Compound, Symmetry, System, Theory, Remark, Result, expt.
cubic perovskite potassium magnesium trifluoride, -, -, MACE-MPA-0+D3(BJ) (machine-learned potential), without LO-TO splitting, highest phonon wavenumber at q = 0 (without LO–TO splitting) 464 cm^-1, "highest zone-centre phonon 457 cm⁻¹ (at room temperature, by far-infrared reflectivity, on a single crystal)"
potassium hexafluorobismuthate(V), "R3̄, rhombohedral", -, r2SCAN, -, ρ 3.94 g/cm^3; decomposition energy (negative if stable) 18 meV per atom; cohesive energy (E_coh) 3.42 eV atom⁻¹, -
W4IrBC3, P63mc, -, r2SCAN, -, net magnetic moment μ 0.00 μB per atom, -
potassium vanadium trifluoride, "Pm3̄m, cubic", fixed KMgF₃ cell, PBEsol, doubtful, largest atomic spin magnetic moment 2.639 Bohr magnetons, -
4H-tin(IV) sulfide, -, "free-standing 2D crystal, thickness 1 layer", PBE+D3, -, cleaving energy 0.32 J/m2, -
Heusler Ni₂ZrAl, -, -, PBE, -, ρ 6.80 g/cm^3; decomposition energy (negative if stable) -14 meV per atom; cohesive energy (E_coh) 5.40 eV atom⁻¹; density of states at the Fermi level 0.84 per eV per atom, -
lithium metathiogermanate, "Cmc2₁, orthorhombic", -, r2SCAN, -, ΔHf -1.03 eV atom⁻¹, -
K₂TeSe₂, "Immm, orthorhombic", -, r2SCAN, -, ρ 3.86 g/cm^3; decomposition energy (negative if stable) -15 meV per atom; cohesive energy (E_coh) 2.76 eV atom⁻¹, -
Dy₂GeI₂, "R3̄m, rhombohedral", -, optB86b-vdW, -, ρ 6.79 g/cm^3; decomposition energy (negative if stable) -42 meV per atom, -
PdHg₄, "Im3̄m, cubic", -, r2SCAN, -, cell volume per atom 24.8 A^3/atom, -
sinoite (disilicon dinitride oxide), -, uniaxially strained by +3% along [010], PBEsol, -, lowest zone-center optical phonon frequency (negative if imaginary) 163.8 cm^-1; average κL at 300 K 74.18 W m⁻¹ K⁻¹; direction-averaged lattice contribution to the thermal conductivity at 300 K with every element isotopically pure 75.30 W m⁻¹ K⁻¹, -
cubic dirubidium selenide, -, "(001) biaxial strain, ε∥ = +2.4%, ε⊥ = 0", PET-MAD-S 1.6 (machine-learned potential), -, E_strained − E_unstrained 5.098 meV per atom; average in-plane stress (tensile positive) 0.757 GPa, -
PbLa2CuO6, P21/c, -, a test of r²SCAN's magnetic order (no splitting calculated), -, average altermagnetic splitting ⟨ΔE⟩ from HSE06 0.000 eV, -
CaBC7, P-6m2, "wavelength: 633, thickness: 10", PBEsol, -, difference in %R between polarizations (λ = 633 nm) 7 points, -
Rb3As2Cl9, P-3m1, -, r²SCAN+rVV10, -, ρ 3.12 g/cm^3; decomposition energy (negative if stable) -35 meV per atom; cohesive energy (E_coh) 3.01 eV atom⁻¹, -
CoTl₈O, "P4/nmm, tetragonal", -, r2SCAN, -, ρ 10.59 g/cm^3; decomposition energy (negative if stable) 102 meV per atom; cohesive energy (E_coh) 2.56 eV atom⁻¹; density of states at the Fermi level 0.39 per eV per atom, -